DFT results

| Formula | Symmetry | System | measured | Theory | Result |
|---|---|---|---|---|---|
| AlB2-type niobium diboride (NbB2) | - | +3% shear strain between [11-20] and [0001] | NbB2 (P6/mmm): Sommerfeld coefficient = 2.22 mJ/(mol K²) (roughly, below 10 K, by relaxation calorimetry, on a polycrystal) | PBEsol+DMFT | γ_el 2.556 mJ/(mol K²) |
| Cu2Li3Br6 | R-3m | - | - | r2SCAN+rVV10 | E_above_hull 46 meV per atom; cohesive energy per atom 3.09 eV/atom; electronic density of states at the Fermi level N(E_F) 0.57 per eV per atom; unenhanced Sommerfeld coefficient γ 14.7 mJ/(mol K²); ρ_calc 4.49 g cm⁻³ |
| CsCu2ICl2 | P21/m | - | - | r2SCAN+rVV10 | phonon entropy S_ph(50 K) 61.8 J/(mol K); phonon entropy S_ph(100 K) 131.4 J/(mol K); phonon entropy S_ph(200 K) 222.6 J/(mol K); phonon entropy S_ph(298 K) 279.6 J/(mol K); phonon entropy S_ph(600 K) 382.2 J/(mol K); phonon entropy S_ph(1000 K) 458.4 J/(mol K) |
| Al5Ga4 | Cmmm | - | - | r2SCAN meta-GGA | E_above_hull 74 meV per atom; cohesive energy per atom 3.18 eV/atom; electronic density of states at the Fermi level N(E_F) 0.37 per eV per atom; unenhanced Sommerfeld coefficient γ 7.83 mJ/(mol K²); ρ_calc 4.51 g cm⁻³ |
| Pd14MgSb | P4/mmm | - | - | r2SCAN meta-GGA | E_above_hull 13 meV per atom; cohesive energy per atom 4.09 eV/atom; electronic density of states at the Fermi level N(E_F) 1.04 per eV per atom; unenhanced Sommerfeld coefficient γ 39.4 mJ/(mol K²); ρ_calc 11.13 g cm⁻³; formation energy with SOC -0.237 eV/atom |
| Ta3SiN4 | Pm-3m | - | - | r2SCAN meta-GGA | E_above_hull 782 meV per atom; cohesive energy per atom 6.49 eV/atom; electronic density of states at the Fermi level N(E_F) 0.37 per eV per atom; unenhanced Sommerfeld coefficient γ 6.88 mJ/(mol K²); ρ_calc 12.29 g cm⁻³; formation energy with SOC -0.525 eV/atom |
| PdRh8 | I4/mmm | (1 0 0) surface plane, 8.0 Å film | - | PBEsol+DMFT | γ_el 48.924 mJ/(mol K²) |
| InZnY4 | P4/mmm | - | - | r2SCAN meta-GGA | E_above_hull 53 meV per atom; cohesive energy per atom 3.72 eV/atom; electronic density of states at the Fermi level N(E_F) 0.62 per eV per atom; unenhanced Sommerfeld coefficient γ 8.70 mJ/(mol K²); ρ_calc 5.33 g cm⁻³ |